Computed values

NaYIn2Cl6 [R3] by HSEsol -> calculated smallest direct gap 4.551 eV
hawleyite (CdS), +1% biaxial strain parallel to (111) by LDA -> calculated smallest direct gap 0.694 eV; vs measured: unstrained CdS (sphalerite, F-43m): band gap = 2.42 eV (298 K)
triclinic HgTlAlSeTe3 [P1, no. 1] by LDA (remark: doubtful: the gap is so narrow that the bands may be crossed or inverted) -> calculated smallest direct gap 0.143 eV
trigonal S [P3_221, no. 154] by TASK -> calculated smallest direct gap 3.125 eV
monoclinic Na2AuGaF6 (sodium gold gallium fluoride) [C2/m, no. 12] by HSE06 -> calculated smallest direct gap 4.617 eV
orthorhombic BaSrCdAs2 (barium strontium cadmium arsenide) [Cmc2_1, no. 36] by PBEsol -> calculated smallest direct gap 0.583 eV
Mg3ZnO4 [Pmmm], at 8 GPa by HSE06 -> calculated smallest direct gap 5.721 eV
NaLuPo2 [R-3m], +1.6% uniaxial strain along [11-20] by DD-PBE0 -> calculated smallest direct gap 1.935 eV
tetragonal GeSc2Te4 [I-4, no. 82] by M06-2X -> calculated smallest direct gap 3.268 eV
trigonal HfZrPtS6 (hafnium zirconium platinum sulfide) [P3m1, no. 156] by sX-LDA -> calculated smallest direct gap 1.597 eV
CdIn4P4S [R3m] by HSE06 -> calculated smallest direct gap 1.266 eV
C2H10N2Se5 [P21212] by HSE06+D3(BJ) -> calculated smallest direct gap 1.615 eV, hole mass (harmonic mean over directions) 2.313 m_e
rhombohedral In2Ga3P4Sb [R3m, no. 160], +0.8% biaxial strain parallel to (0001) by HSE06 -> calculated smallest direct gap 0.345 eV, energy relative to the unstrained cell 1.473 meV/atom, mean in-plane stress, positive in tension 1.211 GPa
SrO2 [C2/c], -0.75% biaxial strain in the (001) plane by DD-RSH-CAM -> calculated smallest direct gap 7.764 eV
monoclinic C10H4N2S2 [P2_1/c, no. 14] by HSE06+D3(BJ) -> calculated smallest direct gap 2.567 eV, hole mass (harmonic mean over directions) 2.603 m_e
monoclinic ordered MoSe1.8Te0.2 [Cm, no. 8] by MS-PBEl -> calculated smallest direct gap 1.470 eV; vs measured: MoSe1.8Te0.2 (alloy, P63/mmc): optical gap = 1.49 eV (1 layer, photoluminescence peak)
orthorhombic CaAg2GeS4 [I222, no. 23], +1.5% uniaxial deformation along [100] by AM05 (remark: doubtful: the gap is so narrow that the bands may be crossed or inverted) -> calculated smallest direct gap 0.339 eV
rhombohedral In3Al2P2Sb3 [R3m, no. 160], +2.4% uniaxial deformation along [1-100] by r²SCAN50 -> calculated smallest direct gap 2.154 eV
triclinic C14H14N4O4 [P-1, no. 2] by HSE06+D3 -> calculated smallest direct gap 3.198 eV
rhombohedral LiScAlBiO6 [R3, no. 146], -1.5% uniaxial deformation along [1-100] by r2SCAN -> calculated smallest direct gap 1.856 eV
tetragonal CaF2 (calcium fluoride) [P4_2/mnm, no. 136] by HSE06 -> calculated smallest direct gap 8.920 eV, hole mass (harmonic mean over directions) 4.562 m_e; vs measured: CaF2 (fluorite, Fm-3m): smallest direct gap = 11.7 eV (single crystal, Γ15-Γ1 interband transition, above exciton peak, reflection spectra)
monoclinic CuNb3O8 (copper niobium oxide) [C2/c, no. 15] by r2SCAN -> calculated smallest direct gap 0.782 eV; vs measured: CuNb3O8 (P21/c): smallest direct gap = 1.45 eV (powder, optical absorption edge)
MgIn2O4 [Cmce] by LDA -> calculated smallest direct gap 0.724 eV
trigonal Ca2TeF2 [P-3m1, no. 164] by DD-r²SCANH -> calculated smallest direct gap 3.292 eV